Computed values

| compound | symmetry | case | functional | atomic volume [Å3/atom] | experiment |
|---|---|---|---|---|---|
| A15 Nb3Si | Pm-3n | +3% biaxial strain in the (001) plane | mBEEF | 16.9 | unstrained Nb3Si (Pm-3m): volume 18.79 Å³/atom (diffraction) |
| thortveitite-type Sc2Ge2O7 | C2/m | at 6 GPa | rigid-ion Morse (force field) | 12.2 | - |
| Zn2Fe5Cr | No. 139 | - | PET-OMat-S (machine-learned potential) | 11.9 | - |
| Ca3Hf2ZrSb6 | Cm | - | PET-MAD-S 1.6 (machine-learned potential) | 28.4 | - |
| Be2Mg2SSe3 | No. 156 | - | PBEsol | 20.5 | - |
| AgInSnTe4 | I-4 | - | HSE06 | 35.2 | - |
| Mo4Mg15O21 | No. 12 | - | r2SCAN+U | 10.1 | - |
| Ti4ZrCu | P4/mmm | - | LDA | 16.1 | - |